anti-CdI2-type Nb2C(01−12) covered by Ce(001) by r2SCAN+rVV10 => ideal work of separation (W_sep) 3.22 J/m^2, W_ad (capped at 2γ_metal) 2.92 J/m^2, Young–Dupré contact angle 0 °, equilibrium interfacial distance d_0 1.92 Å
HfFe5 [F-43m], +3.6% uniaxial strain along [110], other dimensions held by GGA-PBEsol => frequency of the lowest Γ-point optical mode (negative values denote imaginary frequencies) 146.7 cm⁻¹
ZrTiN2 [P4/mmm], dilute solid solution of strontium by r²SCAN (remark: it replaces Ti; with a chemical potential of -2.86 eV for the replaced atom) => heat of solution ΔH_sol from the pure element -0.46 eV
Cs2NaCrF6 [R-3m] by r2SCAN+U => bulk modulus K 40 GPa
MnCoB [Fmmm] by r²SCAN => average partial charge on manganese by Bader partitioning 0.55 e, average partial charge on cobalt by Bader partitioning 0.08 e, average partial charge on boron by Bader partitioning -0.63 e
Ca3Ir2Cu2Si4 [Immm] by r²SCAN => absorption cross section per unit volume of a small sphere in water from 400 to 700 nm 22 μm²/μm³, absorption cross section per unit volume of a small sphere in water from 700 to 1350 nm 5.9 μm²/μm³
cubic KCoF3 by r2SCAN+U => maximum sphere-projected spin moment 2.63 μ_B; vs lab value: ordered moment 3.33 μB (powder, for Co, neutron diffraction)
SnGeSi4 [R-3m] by r²SCAN => density ρ 3.68 g cm⁻³, decomposition energy (negative if stable) 97 meV per atom, cohesive energy 4.21 eV atom⁻¹
C8H9N3 [P2_1/c] by r2SCAN+rVV10 => distance to the convex hull 157 meV per atom, cohesive energy 4.92 eV atom⁻¹, density ρ 1.39 g cm⁻³
SrGa3Al4 [P4/mmm] by r²SCAN => elastic stiffness C11 110 GPa, elastic stiffness C12 33.6 GPa, elastic stiffness C13 42.1 GPa, elastic stiffness C33 128 GPa, elastic stiffness C44 54.5 GPa, elastic stiffness C66 37.6 GPa
Pmmn RuB2(001) on P21/c ZrO2(110) by r2SCAN+rVV10 (remark: this method failed a lab check: work of separation) => separation work 2.05 J/m^2
La3Ga5HfO14 [P321] by r²SCAN => electron band mass 0.45 mₑ
Ni6InTe2 [I4mm] by r²SCAN => Te 5s orbital occupancy per atom 1.8, Te 5s-band center vs. E_F (occupied states) -12.52 eV, Te 5p orbital occupancy per atom 4.3, Te 5p-band center vs. E_F (occupied states) -4.59 eV
K3Bi2NpTe6 [C2/m] by r2SCAN+rVV10 => K 3p orbital occupancy per atom 6.0, occupied K 3p band centre relative to the VBM -14.12 eV, Bi 6s orbital occupancy per atom 2.0, occupied Bi 6s band centre relative to the VBM -10.73 eV, Bi 6p orbital occupancy per atom 2.5, Np 6d orbital occupancy per atom 1.9
PbUO4 [C2/c] by r²SCAN => Pb 6s orbital occupancy per atom 1.8, occupied Pb 6s band centre relative to the VBM -5.03 eV, Pb 6p orbital occupancy per atom 0.9, occupied Pb 6p band centre relative to the VBM -2.59 eV, U 6d orbital occupancy per atom 1.7, occupied U 6d band centre relative to the VBM -3.18 eV
AgCuAl2S4 [I-42m] by r²SCAN => max. thickness-shear k² 0.6 %, largest effective e_31 of a substrate-clamped film 0.16 C/m², highest figure of merit for piezoelectric energy harvesting 0.4 GPa